Benchmark for B2 TiCo (Pm-3m)

Young's modulus. Calculations give 150 GPa with BLYP, 267 GPa with PBE0, 146.1 GPa with DFT (PBEsol), 283 GPa with HSE06+D3, 83.49 GPa with EAM (force field), 163.1 GPa with PET-OMat-S (machine-learned potential), 179 GPa with revPBE, 201 GPa with revPBE+D3, 257 GPa with hybrid DFT (HSE06), 226 GPa with DFT (r2SCAN), 177.4 GPa with DFT (PBE), 106 GPa with DFT-LDA, 228 GPa with LAK and 154 GPa with vdW-DF2. Measurements give 143 GPa.

Formation energy. Calculations give -0.388 eV/atom with AM05, -0.411 eV/atom with DFT (PBEsol), -0.46 eV/atom with hybrid DFT (HSE06), -0.436 eV/atom with DFT-LDA, -0.387 eV/atom with BEEF-vdW, with its ensemble's spread, -0.481 eV/atom with HSE06+D3, -0.421 eV/atom with PET-OMATPES (a learned potential that was trained on r2SCAN), at its own relaxed structure and not DFT's, -0.424 eV/atom with PBE+D3, -0.344 eV/atom with LAK, -0.402 eV/atom with DFT (PBE), -0.429 eV/atom with optB88-vdW, -0.436 eV/atom with revPBE+D3, -0.43 eV/atom with vdW-DF2 and -0.408 eV/atom with DFT (r2SCAN). Measurements give -82.6 kJ/mol, or -0.428 eV/atom (formation enthalpy, 298 K, direct synthesis calorimetry).

Band gap. Calculations give 0.00 eV with WC+SOC, 0.00 eV with DFT-LDA, 0.00 eV with MS2, 0.00 eV with RPBE, 0.00 eV with revTPSS, 0.00 eV with MS-PBEl, 0.00 eV with hybrid DFT (HSE06), 0.00 eV with PBEsol+DMFT, 0.00 eV with LDA (VWN), 0.00 eV with DFT (r2SCAN), 0.00 eV with DFT (PBEsol), 0.00 eV with PW91, 0.00 eV with AM05 and 0.00 eV with DFT (PBE). Measurements give 0 eV (a metal, no gap).

Curie-Weiss temperature. Calculations give 758 K with DFT (r2SCAN). Measurements give -440 K.

Lattice constant a. Calculations give 3.025 Å with r2SCAN0, 3.019 Å with hybrid DFT (HSE06), 2.983 Å with HSEsol, 3.018 Å with PBE0, 2.988 Å with DFT (r2SCAN), 2.94 Å with DFT (PBEsol), 2.945 Å with vdW-DF-cx, 3.006 Å with revPBE, 2.963 Å with HSE06+D3, 3.004 Å with r2SCANh, 2.901 Å with DFT-LDA, 2.957 Å with optB86b-vdW, 2.931 Å with AM05 and 2.981 Å with DFT (PBE). In the lab it is 2.992 Å (X-ray diffraction).

C11. Calculations give 246 GPa with vdW-DF3-opt2, 272 GPa with hybrid DFT (HSE06), 199.3 GPa with MACE-MPA-0 (machine-learned potential), 237 GPa with DFT-LDA, 284 GPa with PBE0, 233 GPa with BLYP, 233.2 GPa with DFT (PBEsol), 249 GPa with revPBE, 244 GPa with rev-vdW-DF2, 248 GPa with optB86b-vdW, 253.5 GPa with DFT (PBE), 286 GPa with r2SCANh, 276 GPa with DFT (r2SCAN) and 277 GPa with revPBE+D3. Experiment gives 203 GPa (rectangular parallelepiped resonance).